DFT results

Ge2Bi5 (P21/m) / r²SCAN+rVV10 / ρ_calc: 8.69 g/cm³ / decomposition energy ΔEd (compound minus competing phases): 39 meV/atom / cohesive energy of the solid: 2.94 eV atom⁻¹ / N(EF): 0.08 per eV per atom
Na2Cd3Cl8 (R-3m) / a fit to the RPA's screening (on r²SCAN's bands) / inverse range of the dielectric screening: 1.26 Å⁻¹
AgFeO2 (C2/c) / r²SCAN+U / energy above the ground-state hull: 54 meV/atom / ρ_calc: 6.60 g/cm³ [observed: AgFeO2 (delafossite, R-3m): density = 6.39 g/cm³ (single crystal, Berman balance in toluene)]
Y2W2O9 (#60) / DFT-r2SCAN / average Bader volume per Y atom: 12.7 Å^3 / average Bader volume per W atom: 9.3 Å^3 / average Bader volume per O atom: 13.9 Å^3
Ga(PHS3)(SH) (#1) / r²SCAN + spin-orbit coupling / valence-band spin splitting: 28 meV / energy separation of the spin-split conduction bands: 4 meV
Pd5BiSe2 (#139), sheet, 2 layers / rVV10 / cleavage energy: 0.62 J/m^2
L21 Co2TiAl / DFT-r2SCAN / modulus of elasticity in shear: 122 GPa / E: 297 GPa / negative ratio of transverse to axial strain: 0.21 / ρ_calc: 6.49 g/cm³ / incompressibility K: 173 GPa / A^U: 0.13
Pd5Se (#12), (21-1) slab, Pd termination above Pd3Se / DFT-r2SCAN / surface energy per unit area: 0.85 J/m^2
ZnScTe (#166) / r²SCAN+rVV10 / interband ε2 at 3 eV: 15 / interband ε2 at 5 eV: 7.5
ordered Hf0.5Zr0.5S2 (#10) / evGW0@PBEsol / computed E_gap: 1.88 eV
hexagonal La2O3 (P-3m1), N on O's site next to Zr on La's site / PBE0 (remark: the host may rearrange around N_O–Zr_La(+6); N_O–Zr_La(+6) may not be converged; the host may rearrange around N_O(+5); N_O(+5) may not be converged) / binding energy of the complex (N_O⁺⁵ + Zr_La⁺¹ → (N_O–Zr_La)⁺⁶, > 0 is attractive): 0.49 eV
Sn0.381Ti0.619O2 (P42/mnm), random alloy / DFT-r2SCAN / average Sn–O nearest-neighbor distance: 2.05 angstrom / average Ti–O nearest-neighbor distance: 1.98 angstrom
hexagonal BaTiO3, V_Ba, site 4f at 1/3 2/3 0.1, in the growth that favours it most / r²SCAN with HSE06 band edges (remark: The perfect crystal gains by a distortion that a defect or a carrier set off in another calculation, so it is probably unstable at 0 K, and these numbers are for the undistorted form) / formation energy at the VBM for charge state +2: 0.79 eV / formation energy at the VBM for charge state +1: 1.98 eV / formation energy at the VBM for charge state 0: 3.42 eV / formation energy at the VBM for charge state -2: 4.78 eV
Cs5PtO2Se (#123) / DFT-HSE06 / highest Pt on-site moment magnitude within atom-centered spheres: 0.42 Bohr magnetons / highest O on-site moment magnitude within atom-centered spheres: 0.20 Bohr magnetons
TiSi3C4 (#115) / DFT (LDA) / reciprocal of the direction-averaged inverse hole effective mass: 0.662 m₀
orthorhombic Cr2B, +4.5% uniaxial strain along [100] / r²SCAN+rVV10 / computed E_gap: 0.00 eV [observed: unstrained Cr2B (Fddd): band gap = 0 eV (a metal, no gap)]
AgRe2O8 (#2) / r²SCAN+rVV10 / in-plane hole effective mass: 5.2 m₀ / valence band DOS mass: 3.6 m₀ / VB effective density of states at room temperature: 1.7e+20 per cm³ / VB1–VB2 splitting in the spin channel of the VBM: 0.39 eV / energy spacing ΔE between the α- and β-spin valence-band tops: 0.14 eV
Sc7Ga2Te2 (Imm2) / DFT-r2SCAN / orbital-resolved DOS at EF for Sc 3d (eV⁻¹ per Sc atom): 0.77 / orbital-resolved DOS at EF for Ga 4s (eV⁻¹ per Ga atom): 0.010 / orbital-resolved DOS at EF for Ga 4p (eV⁻¹ per Ga atom): 0.15 / orbital-resolved DOS at EF for Te 5s (eV⁻¹ per Te atom): 0.004 / orbital-resolved DOS at EF for Te 5p (eV⁻¹ per Te atom): 0.048
AgCu2TaS4 (P-42m), at 600 K / DFT-r2SCAN / lattice thermal conductivity along the a axis within a single 100 nm grain: 1.1 W m-1 K-1 / lattice thermal conductivity along the b axis within a single 100 nm grain: 1.1 W m-1 K-1 / phonon thermal conductivity in the c direction inside one 100 nm grain: 0.76 W m-1 K-1
ordered Sn0.2Ge0.8 (#160) / DFT-r2SCAN / lowest Γ-point phonon frequency excluding acoustic modes (imaginary reported as negative): 39.65 cm-1
K3PrTm2Te6 (C2/m) / r²SCAN+rVV10 / electron band mass: 0.49 m₀
Nb2PN (P63/mmc) / rSCAN / computed E_gap: 0.00 eV
CaRh2Zn4 (#136) / DFT-r2SCAN / worst-axis ρ0λ: 18.0 ×10⁻¹⁶ Ω m²
ReGaSi (#129), at 600 K / DFT-r2SCAN / lattice thermal conductivity: 7.1 W m-1 K-1 / lattice thermal conductivity κ_pure of isotopically pure material: 7.2 W m-1 K-1 / lattice thermal conductivity κL for 100 nm grains: 5.5 W m-1 K-1 / lattice thermal diffusivity αL: 2.4 mm²/s / isochoric volumetric heat capacity: 2.95 MJ/(m³ K) / Cv-weighted anharmonic phonon linewidth as % of frequency: 1.5